First-principles data

Formula, Symmetry, Case, Functional, Remark, Calculated E_g (direct) [eV], expt.
cesium thallium indium bromide (CsTl2InBr4), #10, lattice parameters set to RbTl2InBr4 values, HSE06, -, 2.724, -
Ge5S2Se2Te(11-20) surface, #160, t_film = 5.9 Å, HSE12+SOC, -, 1.517, -
magnesium palladium oxide (MgPd4O8), #166, strained +3.6% in shear between [11-20] and [1-100], HSE03+SOC, doubtful, 0.926, -
β-GaSe, P63/mmc, +1% uniaxial strain along [0001], r2SCAN, -, 1.577, "unstrained GaSe (P63/mmc): smallest direct gap 1.97 eV (powder, diffuse reflectance)"